[GGA-PBEsol] α-CsCl (Pm-3m), at 6 GPa: mean electronic relative permittivity = 3.419, mean linear thermal expansion coefficient at 300 K = 17.63 10⁻⁶/K, mean Grüneisen parameter at 300 K = 1.721, heat capacity at constant pressure at 300 K = 49.68 J/(mol K), entropy at 298.15 K = 83.64 J/(mol K), long-wavelength refractive index (mean over directions) = 1.849 [observed: CsCl (Pm-3m) at ambient pressure: electronic permittivity 2.6 (square of refractive index), Grüneisen parameter 1.97 (expansion), heat capacity 52.6 J/(mol K) (298 K), standard entropy 101 J/(mol K) (298.15 K, evaluated compilation); CsCl (cubic, Pm-3m) at ambient pressure: linear thermal expansion coefficient 45 10⁻⁶/K, refractive index 1.6418 (at 589 nm, 298 K)]
[PET-OMAD-S (machine-learned potential)] trigonal N₂SrZn₂ (No. 164): entropy at 298.15 K = 124.55 J/(mol K)